Calculated properties

Formula & Symmetry & Case & Theory & Remark & Result & measured \\
\hline
CsTlAg$_{2}$F$_{6}$ & R3, #146 & - & r²SCAN & - & effective mass of electrons in the (001) plane 0.56 m_e; c-axis electron effective mass 0.61 m_e & - \\
PbCu6MnW8O32 & P1 & - & r2SCAN+U & - & crystallographic density D$_{x}$ 7.83 g/cm³; energy relative to competing phases 27 meV per atom & - \\
Zr$_{3}$VIn$_{2}$C$_{2}$ & P3m1, #156 & - & r²SCAN & - & elastic constant C$_{11}$ 249 GPa; elastic constant C$_{12}$ 63.3 GPa; elastic constant C$_{13}$ 60.9 GPa; elastic constant C$_{33}$ 233 GPa; elastic constant C$_{44}$ 82.4 GPa; elastic constant C$_{14}$ 3.2 GPa & - \\
NbS$_{2}$I$_{2}$ & C2/m, #12 & - & r2SCAN+rVV10 & - & E$_{hull}$ 0.0 meV per atom; cohesive energy E$_{c}$ 3.94 eV/atom; crystallographic density D$_{x}$ 4.71 g/cm³; formation enthalpy with spin-orbit coupling -0.769 eV/atom & - \\
Zn$_{2}$(SeO$_{4}$)(TeO$_{3}$) & P2$_{1}$, #4 & - & r²SCAN & signs depend on the cell's orientation & r$_{32}$^el 0.42 pm/V; r$_{22}$^el 0.28 pm/V; r$_{43}$^el 0.44 pm/V; r$_{61}$^el -0.09 pm/V; r$_{41}$^el 0.11 pm/V; r$_{52}$^el 0.09 pm/V & - \\
Ir$_{3}$In$_{2}$Sn$_{2}$ & C2/m, #12 & - & r²SCAN & - & cell volume per atom 20.1 Å3/atom & - \\
ordered Cd$_{0.4}$Zn$_{0.6}$S$_{0.6}$Se$_{0.4}$ & Imm2, #44 & +1% biaxial strain parallel to (010) & r²SCAN & - & largest S–ligand distance in the first coordination shell 2.544 Å; strain perpendicular to the (010) plane -0.825 % & - \\
rutile-type tantalum(IV) oxide & - & -2.4% biaxial strain parallel to (110) & GGA-PBEsol & - & cell volume per atom 11.3 Å3/atom & unstrained TaO2 (I41/a): volume = 11.31 Å³/atom (diffraction) \\